DFT results

Pt (platinum), at p = 4 GPa by PBEsol → volume 14.8 Å³ per atom; vs measured: Pt (Fm-3m) at ambient pressure: volume 15.08 Å³/atom (diffraction)
BaCo2P2 (space group I4/mmm) by r²SCAN → solar absorptance of a flat surface 52 %, plasmonic figure of merit −ε′/ε″ at 800 nm 0.20, optical reflectivity at a wavelength of 800 nm 51 %, daylight transmittance at a film thickness of 10 nm 42 %, reflectance contrast between polarisations at 800 nm 1 points
orthorhombic AlBN2 (space group #33) by HSE06 → calculated lowest direct bandgap 6.54 eV, volumetric mass density 3.46 g cm⁻³, energy above the convex hull of competing phases 228 meV per atom
hexagonal rhenium boride (ReB6) (space group #187) by PBEsol, Reuss's bound at 300 K → bulk modulus in the Reuss approximation at 300 K calculated with the PBEsol functional 265 GPa
orthorhombic potassium iridium oxide (K2IrO3) (space group #71) by r²SCAN → volumetric mass density 5.16 g cm⁻³, energy above the convex hull of competing phases 13 meV per atom, E_coh 4.20 eV/atom, density of states at the Fermi energy 0.18 per eV per atom
cubic HgF2 (mercuric fluoride) (space group #225) by GW (G0W0 from PBE) → calculated band gap 2.44 eV
tetragonal K2HBr (space group #123) by PBEsol → volume 31.1 Å³ per atom
tetragonal ThCl (thorium monochloride) (space group #129) by r²SCAN → net spin moment 0.06 μB/atom
cubic mercury zinc molybdenum oxide (HgZnMoO4) (space group #216) by r²SCAN → volumetric mass density 4.60 g cm⁻³, energy above the convex hull of competing phases 51 meV per atom, E_coh 4.35 eV/atom
alpha-aluminium oxyhydroxide by r²SCAN → net spin moment 0.00 μB/atom
L21 Ru2FeSi by r²SCAN → calculated band gap 0.00 eV
hexagonal lanthanum zinc germanide (La2Zn6Ge3) (space group #189) by r²SCAN → net spin moment 0.00 μB/atom